Computed values

Q: What does GW (G0W0@PBE) give for GeS (R3m) (remark: doubtful: the step to a band edge, which was taken from another method's bands, may not hold here)?
A: The computed smallest direct gap is 0.265 eV.
As measured, GeS (Pnma) has a smallest direct gap of 1.6 eV (single crystal, room-temperature absorption).

Q: What does HSE give for Ge$_3$Si$_2$ (R3m) (ε$_{biax}$ = -1.5% in the (100) plane)?
A: The computed smallest direct gap is 1.202 eV.

Q: What does GW (G0W0@PBE) give for AlBNP (P3m1) (under 4 GPa pressure)?
A: The computed smallest direct gap is 2.433 eV.

Task: estimate the GGA-PBE result for MgCdSe$_2$ (R$\bar{3}$m) (fixed MgZnSe$_2$ cell).
Answer: computed smallest direct gap 0.944 eV

Q: What does GGA-PBEsol give for CsCl-type RbI?
A: The computed smallest direct gap is 3.666 eV.
When RbI (rocksalt, Fm-3m) is measured, the band gap is 6.1 eV.

Q: What does WC give for BaSrTi2O6 (Fm-3m) (+3% biaxial strain in the (001) plane)?
A: The computed smallest direct gap is 1.604 eV.
As measured, BaSrTi2O6 (alloy, Pm-3m) has a smallest direct gap of 3.96 eV (film, optical transmittance).

Q: What does GGA-PBEsol give for CsK2Bi (Fm-3m)?
A: The computed smallest direct gap is 0.462 eV.

Q: What does HSE give for InAl2As3 (I-4m2)?
A: The computed smallest direct gap is 1.904 eV.

Task: estimate the HSE result for a two-dimensional (2D) nanosheet of Zn$_2$PI (2L, parallel, top-layer I over bottom-layer P).
Answer: computed smallest direct gap 1.603 eV

Q: What does LDA give for ScAlN$_2$ (P4/nmm) (remark: doubtful: the gap is so narrow that the bands may be crossed or inverted)?
A: The computed smallest direct gap is 0.099 eV.

Task: estimate the GGA-PBE result for Ga$_2$AlN$_3$ (I$\bar{4}$m2) (+1% biaxial (001) strain at constant perpendicular cell length).
Answer: computed smallest direct gap 2.416 eV
When Ga2AlN3 (alloy, P63mc) is measured, the band gap is 4.09 eV (film, photoluminescence peak).

Task: estimate the GW (G0W0@PBE) result for zinc-blende BP (F-43m) (-2% uniaxial strain along [111]).
Answer: computed smallest direct gap 4.086 eV
Experimentally, BP (F-43m) has a smallest direct gap of 4.25 eV (film, photo- and electroreflectance).

Task: estimate the HSE result for a two-dimensional (2D) nanosheet of InOCl (in-plane ε$_{xx}$ = ε$_{yy}$ = +2.4%).
Answer: computed smallest direct gap 4.039 eV

Q: What does r²SCAN give for calcite CaCO3 (R-3c)?
A: The computed smallest direct gap is 5.828 eV.

Q: What does HSE give for oldhamite (CaS) (under 1 GPa pressure)?
A: The computed smallest direct gap is 4.450 eV.
When CaS (Fm-3m) at ambient pressure is measured, the smallest direct gap is 5.3 eV.

Q: What does GGA-PBEsol give for In$_2$ScN$_3$ (P$\bar{3}$m1)?
A: The computed smallest direct gap is 1.181 eV.